Computed values

1. rock-salt strontium sulfide: PET-MAD-S 1.6 (machine-learned potential) volume 28 Å³/atom [experimental value: volume 27.14 Å³/atom (diffraction)]
2. Ti5In3 (space group Cmmm, #65), Ga on the In site (next to 4 In and 8 Ti), 1 in every 12 substituted: r²SCAN substitution energy -0.3 eV
3. YAB (YAl3(BO3)4) (space group R32), Be on B's site, site 9e at 0.56 0 0.5: r2SCAN with HSE06 band edges (remark: further charges may be stable) unpaired electrons (charge 0) 1, unpaired electrons (charge -1) 0.00
4. LaCuMgSe3 (space group P21/m, #11): r²SCAN quadrupole coupling size (Cu) 6.17 MHz, highest NQR line (Cu) 3.12 MHz, field gradient Vzz (Mg) -0.52 ×10²¹ V/m², field gradient's asymmetry (Mg) 0.32, quadrupole coupling size (Mg) 2.50 MHz, highest NQR line (Mg) 0.736 MHz
5. trigonal Mg4Ta2O9(0001)/hexagonal AlN(10-10) interface: r2SCAN+rVV10 work of separation 1.94 J/m², shortest distance across 1.87 Å, interface dipole -2.25 eV
6. ordered Hf0.5Ti1.5CSi (space group Pm, #6): rev-vdW-DF2 density of states within about 0.4 eV of the Fermi level 0.456 states/eV per atom
7. AgRuF7 (space group P21/c, #14): r2SCAN+rVV10 and HSE06 electronic permittivity 3.24, ionic permittivity 2.90, refractive index 1.80, birefringence 0.306, reflectance below the gap 0.081, electronic polarisability 12.5 Å³ per formula unit
8. tetragonal calcium titanate perovskite, [110] axis strained uniaxially by -0.75%: HSE (remark: doubtful) hole mass (harmonic mean over directions) 1.787 m_e
9. CuAuSn (space group F-43m, #216): r²SCAN density 11.04 g/cm³, mean distance to the nearest neighbour 2.646 Å, lattice constant a 6.110 Å, mean distance from the Au site to its 4 nearest neighbours 2.646 Å
10. rhombohedral barium titanate, interstitial Ru atom: r2SCAN with HSE06 band edges (remark: further charges may be stable) unpaired electrons (charge +4) 4, unpaired electrons (charge +3) 3, unpaired electrons (charge +2) 2, unpaired electrons (charge +1) 1, unpaired electrons (charge 0) 0.00
11. ordered ScIrGe0.5Si0.5 (space group Pmc21, #26): r²SCAN calculated band gap 0.0 eV
12. Y2Ni4ZnSi3 (space group P-4m2, #115): r²SCAN width of hyperbolic range 0.00 eV, mean interband ε2 from 800 to 2500 nm 31